Cl6CuRbV (C2, #5) by r2SCAN+U+rVV10 => calculated band gap 0.90 eV
Ag4Au4Ca3 (Immm, #71) by r²SCAN => states at the Fermi level per eV per atom of its element (Ca 3d) 0.29, states at the Fermi level per eV per atom of its element (Ag 4d) 0.037, states at the Fermi level per eV per atom of its element (Au 5d) 0.042
C3Ge3Hf2Ti4 (C2/c, #15) by r²SCAN => nearest neighbours (Ti–C) 2.13 Å, nearest neighbours (Hf–C) 2.24 Å, nearest neighbours (Ti–Ge) 2.73 Å
C2LaRu2 (Fddd, #70) by r²SCAN => absorption of a small sphere in water (400 to 700 nm) 11 μm²/μm³, absorption of a small sphere in water (700 to 1350 nm) 5.4 μm²/μm³
PtRh5Ti2 (Pbam, #55) by r²SCAN => electrons per atom (filled shells, Ti 3d) 2.7, band centre from the Fermi level (filled shells, Ti 3d) -2.45 eV, electrons per atom (filled shells, Rh 4d) 8.2, band centre from the Fermi level (filled shells, Rh 4d) -2.85 eV, electrons per atom (filled shells, Pt 5d) 8.8, band centre from the Fermi level (filled shells, Pt 5d) -3.97 eV
C32H28MnO10 (P-1) by r2SCAN+rVV10 => formation energy -0.32 eV per atom
Ca2HgO3 (P-3m1, #164) by HSE => mean electron effective mass 0.40 electron masses
Bi2Pd8Se (C2/m, #12) by r²SCAN => states at the Fermi level 0.40 per eV per atom
pyrochlore yttrium dititanate by RPBE => bulk modulus 173 GPa [observed: bulk modulus 204 GPa (high-pressure X-ray diffraction)]
silver sulfite (Ag2SO3) (P21/c, #14), O self-interstitial, defect formation energy minimized over growth conditions by r2SCAN with HSE06 band edges (remark: further charges may be stable) => formation energy with Fermi level in mid gap -0.09 eV
CuGd2NaS4 (Cmcm, #63) by r2SCAN shifted to the HSE06 gap => refractive index at long wavelengths 2.43, electronic permittivity 5.91, refractive index at 589 nm 2.62, birefringence at long wavelengths 0.127, birefringence at 589 nm 0.156, onset of direct absorption at 1 per μm 2.30 eV
Al2Hf2Ir2MgMn (P-4m2, #115) by r²SCAN => resistivity times mean free path along worst axis 125 ×10⁻¹⁶ Ω m²